Calculated properties

At the r2SCAN+U+rVV10 level, cubic Mg3NiO4 (space group Pm-3m, #221) shows a max. atomic moment of 1.64 Bohr magnetons, a spontaneous magnetization of 0.00 T and a FM stabilisation energy against the most favourable competing order of -141 meV per magnetic atom.
In experiments on Cr2CoGa (phase not stated), the saturation magnetisation is 0.0528 T (possibly incomplete atomic order). At the DFT-r2SCAN level, trigonal Cr2CoGa (space group P3m1, #156) shows a max. atomic moment of 3.10 Bohr magnetons, a spontaneous magnetization of 0.06 T and an absolute value of the spin polarization at E_F of 47 %.
According to r2SCAN+U, Na3NiO3 (space group P-1) has a max. atomic moment of 1.84 Bohr magnetons, a spontaneous magnetization of 0.00 T and a FM stabilisation energy against the most favourable competing order of -2 meV per magnetic atom.
At the DFT-HSE06 level, triclinic Fe9F31 (space group P1, #1) shows a max. atomic moment of 4.13 Bohr magnetons, a spontaneous magnetization of 0.11 T and a FM stabilisation energy against the most favourable competing order of -133 meV per magnetic atom.
At the DFT-HSE06 level, NaBaMnTaO6 (space group F-43m) shows a max. atomic moment of 2.57 Bohr magnetons, a spontaneous magnetization of 0.00 T and a FM stabilisation energy against the most favourable competing order of -19 meV per magnetic atom.
At the DFT-r2SCAN level, RaRuO4 (space group Pnma) shows a max. atomic moment of 0.79 Bohr magnetons, a spontaneous magnetization of 0.00 T and a FM stabilisation energy against the most favourable competing order of -10 meV per magnetic atom.
According to DFT-r2SCAN, Y31NbAg32 (space group Im-3m) (remark: the magnetic order is undecided) has a max. atomic moment of 1.83 Bohr magnetons, a spontaneous magnetization of 0.02 T, an absolute value of the spin polarization at E_F of 1 % and a FM stabilisation energy against the most favourable competing order of 3 meV per magnetic atom.
At the r2SCAN+rVV10 level, tetragonal NdScSi (space group I4/mmm, #139) (remark: 4f moments left out) shows a max. atomic moment of 0.25 Bohr magnetons, a spontaneous magnetization of 0.16 T, an absolute value of the spin polarization at E_F of 43 % and a FM stabilisation energy against the most favourable competing order of 13 meV per magnetic atom.
At the DFT-r2SCAN level, tetragonal Mn2NiGa (space group I4/mmm, #139) (remark: the magnetic order is undecided) shows a max. atomic moment of 3.59 Bohr magnetons, a spontaneous magnetization of 0.00 T, an absolute value of the spin polarization at E_F of 0.00 % and a FM stabilisation energy against the most favourable competing order of -1 meV per magnetic atom.
At the DFT-r2SCAN level, orthorhombic MnScZrS4 (space group Imma, #74) shows a max. atomic moment of 4.11 Bohr magnetons, a spontaneous magnetization of 0.00 T, an absolute value of the spin polarization at E_F of 0.00 % and a FM stabilisation energy against the most favourable competing order of -6 meV per magnetic atom.
According to r2SCAN+U, monoclinic NiTeO4 (space group P21/c, #14) has a max. atomic moment of 1.71 Bohr magnetons, a spontaneous magnetization of 0.00 T and a FM stabilisation energy against the most favourable competing order of -16 meV per magnetic atom.
According to DFT-r2SCAN, orthorhombic CuPtO2 (space group Pmmm, #47) has a max. atomic moment of 0.40 Bohr magnetons, a spontaneous magnetization of 0.00 T, an absolute value of the spin polarization at E_F of 0.00 % and a FM stabilisation energy against the most favourable competing order of -11 meV per magnetic atom.
According to r2SCAN+U+rVV10, triclinic CuFe(CO3)2 (space group P-1, #2) has a max. atomic moment of 3.47 Bohr magnetons, a spontaneous magnetization of 0.00 T and a FM stabilisation energy against the most favourable competing order of -9 meV per magnetic atom.
According to r2SCAN+U, rhombohedral LaCu3AlTc3O12 (space group R-3, #148) has a max. atomic moment of 1.58 Bohr magnetons, a spontaneous magnetization of 0.00 T and a FM stabilisation energy against the most favourable competing order of -156 meV per magnetic atom.
According to DFT-r2SCAN, tetragonal BaLa2Mn4As4O2 (space group I4/mmm, #139) has a max. atomic moment of 3.92 Bohr magnetons, a spontaneous magnetization of 0.00 T and a FM stabilisation energy against the most favourable competing order of -469 meV per magnetic atom.
According to r2SCAN+U, cubic cobalt gallate (space group Fd-3m, #227) has a max. atomic moment of 2.52 Bohr magnetons, a spontaneous magnetization of 0.00 T and a FM stabilisation energy against the most favourable competing order of -9 meV per magnetic atom.
As measured, BaCoO3 (P63/mmc) has an ordered moment of 0.53 μB (for Co, by neutron diffraction, on a powder). According to DFT-r2SCAN, 2H-barium cobaltite (remark: the magnetic order is undecided) has a max. atomic moment of 0.77 Bohr magnetons, a spontaneous magnetization of 0.18 T and a FM stabilisation energy against the most favourable competing order of 2 meV per magnetic atom.
According to DFT-r2SCAN, monoclinic MnInSi (space group P21, #4) (remark: the magnetic order is undecided) has a max. atomic moment of 2.77 Bohr magnetons, a spontaneous magnetization of 0.48 T, an absolute value of the spin polarization at E_F of 27 % and a FM stabilisation energy against the most favourable competing order of 0.0 meV per magnetic atom.
Experiment gives Ni3V2O8 (Cmce) an ordered moment of 2.4 μB (single crystal, for Ni, 0.1 K, single-crystal neutron diffraction). At the DFT-HSE06 level, kagome-staircase nickel orthovanadate (remark: the magnetic order is undecided) shows a max. atomic moment of 1.70 Bohr magnetons, a spontaneous magnetization of 0.17 T and a FM stabilisation energy against the most favourable competing order of 0.0 meV per magnetic atom.
According to DFT-HSE06, tetragonal Ba2CuSeO6 (space group I4/mmm, #139) has a max. atomic moment of 0.75 Bohr magnetons, a spontaneous magnetization of 0.00 T and a FM stabilisation energy against the most favourable competing order of -23 meV per magnetic atom.
According to r2SCAN+U, La2MoO5 (space group P4/m) has a max. atomic moment of 0.83 Bohr magnetons, a spontaneous magnetization of 0.00 T and a FM stabilisation energy against the most favourable competing order of -30 meV per magnetic atom.
At the DFT-r2SCAN level, tetragonal Ni15Zn4Al (space group P4/mmm, #123) shows a max. atomic moment of 0.54 Bohr magnetons, a spontaneous magnetization of 0.36 T, an absolute value of the spin polarization at E_F of 61 % and a FM stabilisation energy against the most favourable competing order of 14 meV per magnetic atom.
According to DFT-r2SCAN, CrAgAl2 (space group Pmma) has a max. atomic moment of 3.35 Bohr magnetons, a spontaneous magnetization of 0.00 T, an absolute value of the spin polarization at E_F of 0.00 % and a FM stabilisation energy against the most favourable competing order of -204 meV per magnetic atom.
At the r2SCAN+U level, NbV2O6 (space group P21/c) shows a max. atomic moment of 1.43 Bohr magnetons, a spontaneous magnetization of 0.37 T and a FM stabilisation energy against the most favourable competing order of 2 meV per magnetic atom.